First-principles data

Within r2SCAN, for the best-conducting or the mean polarisation, BaGe₆ (space group #63) (remark: above a zero of ε1 at 1.51 eV that is too damped to count) is found to have a lowest plasmon energy (best-conducting or mean polarization) of 12.96 eV.
Within a calculation of effective masses (r2SCAN on HSE06's structure, without spin-orbit coupling), InZn₂LiS₄ (space group #121) is found to have a minimum eigenvalue of the hole effective-mass tensor of 0.94 m₀, a highest hole effective mass in any crystal direction of 0.97 m₀, an energy separation to the next band at the valence band maximum of 0.00 eV, a smallest vertical gap to the next band up among states near the conduction band edge of 1.25 eV, a minimum splitting between the top two valence bands near the VBM of 0.00 eV and a larger of mean m_e* and mean m_h* at the r²SCAN level of 0.95 m₀.
Within r2SCAN, CdBF₄ (space group #12) is found to have a magnetic moment per atom of 0.00 μB/atom.
Within WC, β-Sn (space group I41/amd) (+2.4% biaxial strain in the (001) plane, other dimensions held) (remark: doubtful) is found to have a ΔE vs. the undeformed cell of 11.94 meV/atom.
MnKO₂ (space group #51) was studied in r2SCAN+U+rVV10, where its crystal density equals 4.06 g/cc and its decomposition energy ΔE_d (compound minus competing phases) equals 8 meV/atom.
Within r2SCAN+rVV10, KAcSiSe4 (space group P21) is found to have a magnetic moment per atom of 0.00 μB/atom.
Cs₂TeSeS (space group #9) was studied in r2SCAN+rVV10, where its crystal density equals 4.52 g/cc and its cohesive energy (E_coh) equals 3.01 eV atom⁻¹.
Within PET-OMAD-S (machine-learned potential), cubic sodium sulfide is found to have a mean atomic volume of 23.0 A^3/atom. Experimentally, it has a volume of 23.39 Å³/atom (diffraction).
Within r2SCAN, VTaC₂ (space group #187) (remark: without LO-TO splitting) is found to have a top zone-centre optical mode of 682 cm^-1.
Sr₃LiSbO₆ (space group #167) was studied in G0W0 with spin-orbit coupling, where its calculated VBM–CBM gap equals 5.86 eV.
Within r2SCAN, GeSbTe2 (space group R-3m) is found to have a crystal density of 6.53 g/cc, a decomposition energy ΔE_d (compound minus competing phases) of 171 meV/atom, a cohesive energy (E_coh) of 2.67 eV atom⁻¹ and an electronic density of states at the Fermi level N(E_F) of 0.72 per eV per atom. Experimentally, GeSbTe2 (NaCl type, metastable, Fm-3m) has a density of 6.48 g/cm³ (film, X-ray reflectometry).
Within HSE06, K3Sb2Cl9 (space group P321) is found to have a calculated minimum direct band gap of 3.25 eV.
a (001)-oriented HgRu₂Ba₂As₂ surface (space group #139) was studied in r2SCAN+rVV10, where its surface formation energy equals 0.65 J/m^2.
lead hafnate (space group #63) was studied in r2SCAN+rVV10, where its magnetic moment per atom equals 0.00 μB/atom.
Within HSE06, tetragonal perovskite cesium lead chloride (space group #127) is found to have a calculated VBM–CBM gap of 2.94 eV.
Ba2CdBi (space group Fm-3m) was studied in PBEsol, where its ω_ln equals 5.5 meV, its λ_L (clean limit) equals 78 nm, its ξ_clean equals 91 nm, its Fermi-surface variation of the superconducting energy gap Δ equals 25 % and its product λ⟨ω²⟩ of EPC constant and mean square phonon frequency equals 40 meV².